Calculated properties

* Sc2Se2S in C2/m, interstitial H atom (H_i): DD-RSH-CAM (+1/-1) transition level above the valence band 1.66 eV, (+1/-1) transition level below the conduction band 0.14 eV
* AgSnGaF6 in P312, pressure: 5 GPa: PBEsol softest optical mode frequency at q = 0 (negative if unstable) -76.59 cm-1, mean electronic dielectric constant ε∞ 3.319, long-wavelength refractive index n∞ averaged over polarisation directions 1.822, refractive index difference ne − no -0.033
* Zn3Al12Ge in P4/mmm: r2SCAN free-carrier plasma frequency 9.95 eV, root-mean-square Fermi velocity 13.3 ×10⁵ m/s, λ × ρ0 7.03 ×10⁻¹⁶ Ω m², ħω_p,min 9.70 eV, maximum plasma energy ħω_p 10.08 eV, ρλ along the most favorable axis 6.82 ×10⁻¹⁶ Ω m²
* Cs4PaSe4 in I-42m: r²SCAN+rVV10 shifted to the HSE06 gap ordinary refractive index at 589 nm 1.93, n (E ∥ c, λ = 589 nm) 1.94
* BaAu2AlSn in P4/nmm: rSCAN (remark: doubtful: it includes the strain energy of another functional's geometry) formation energy from the elements -0.6 eV per atom
* K4PaO5 in P-1: HSE06 maximum absolute site-projected moment within O spheres 0.30 Bohr magnetons
* Ba2ZnGe2O7 in P-421m, holes: r²SCAN+SOC thermoelectric power at 600 K and a carrier density of 1e+18 cm⁻³ 752 μV/K, thermoelectric power at 600 K and a carrier density of 1e+19 cm⁻³ 554 μV/K, thermoelectric power at 600 K and a carrier density of 1e+20 cm⁻³ 358 μV/K, thermoelectric power at 600 K and a carrier density of 1e+21 cm⁻³ 181 μV/K
* GeO (germanium(II) oxide) in Pca21, Li-for-Ge substitution (Li_Ge), growth conditions giving the lowest defect formation energy: r²SCAN+rVV10 with HSE06 band edges E_f(q = 0, EF = E_VBM) 1.20 eV, E_f(q = -1, EF = E_VBM) 1.34 eV
* MnAgAu4Al2 in R-3m: r2SCAN bulk modulus B0 131 GPa
* SrRuO3 (SRO) in I4/mcm, dilute F-for-O substitution (F_O): r2SCAN (remark: with a chemical potential of -1.92 eV for the replaced atom) solution energy E_sol (elemental solute reference) -2.68 eV
* Zn2Cu in P4/nmm, (001)-plane biaxial strain: -1.2%: HISS softest optical mode frequency at q = 0 (negative if unstable) 82.77 cm-1
* La2In3SnTe6 in C2/m: r²SCAN+rVV10 n(Sn 5s) per atom summed over filled states 1.9, normalized first moment of the occupied Sn 5s projected density of states about EF -6.02 eV, n(Sn 5p) per atom summed over filled states 1.9, n(Te 5s) per atom summed over filled states 1.7, normalized first moment of the occupied Te 5s projected density of states about EF -10.92 eV, n(Te 5p) per atom summed over filled states 4.4
* BaZrO3 (BZO) in I4/mcm: MACE-MPA-0 (machine-learned potential) cell volume per atom 15 Å3/atom; vs lab value: BaZrO3 (Pm-3m): volume = 14.73 Å³/atom (diffraction)
* BaMgZnSn2 in I-4m2, 119Sn Mössbauer spectrum: r2SCAN Sn isomer shift relative to CaSnO3 or SnO2 1.91 mm/s, ΔEQ(Sn) 1.59 mm/s, electric field gradient (EFG) Vzz at tin nuclei -17.6 ×10²¹ V/m², electric field gradient asymmetry η at the tin nucleus 0.76
* C26H24N2O10S2Zn in P-1: r²SCAN+rVV10 formation energy from the elements -0.4 eV per atom
* Cd3TeS2(1 0 0) surface in Fdd2, terminated by Cd over CdTeS2: r²SCAN+rVV10 surface formation energy 0.5 J m⁻²